First-principles data

r2SCAN+rVV10 run on triclinic C6H10N8O5 (P-1) finished: energy above hull = 115 meV/atom, cohesive energy = 4.70 eV/atom, density = 1.84 g/cm³
r2SCAN+rVV10 with HSE06 band edges run on monoclinic HgCd2S3 (Cc), indium dopant on a cadmium site, 4a site at x = 0.5, y = 0.08, z = 0.5, growth conditions giving the lowest defect formation energy finished: formation energy with Fermi level at valence band top (charge +1) = -1.13 eV, formation energy with Fermi level at valence band top (charge 0) = 0.38 eV
r2SCAN run on orthorhombic TaFeAs (Pnma), (011) face finished: surface energy = 1.50 J/m²
r2SCAN run on MoFe2B4 (Immm), -1% biaxial strain in the (001) plane finished: volume = 8.2 Å³ per atom [lab value: unstrained MoFe2B4 (Immm): volume = 8.47 Å³/atom (diffraction)]
r2SCAN run on monoclinic Ti4Nb2C3P3 (C2/c) finished: elastic constant (C11) = 349 GPa, elastic constant (C12) = 114 GPa, elastic constant (C13) = 139 GPa, elastic constant (C22) = 349 GPa, elastic constant (C23) = 138 GPa, elastic constant (C33) = 409 GPa
r2SCAN run on tetragonal Ti2TaAu (P4/mmm) finished: resistivity times mean free path along worst axis = 11.3 ×10⁻¹⁶ Ω m²
r2SCAN+rVV10 run on trigonal La6Co2Rh (P-31m) finished: resistivity times mean free path along worst axis = 17.4 ×10⁻¹⁶ Ω m²
r2SCAN run on monoclinic Sr3Mg2Au4 (C2/m) finished: reflectance (450 nm) = 59 %, reflectance (550 nm) = 68 %, reflectance (633 nm) = 65 %, reflectance (650 nm) = 65 %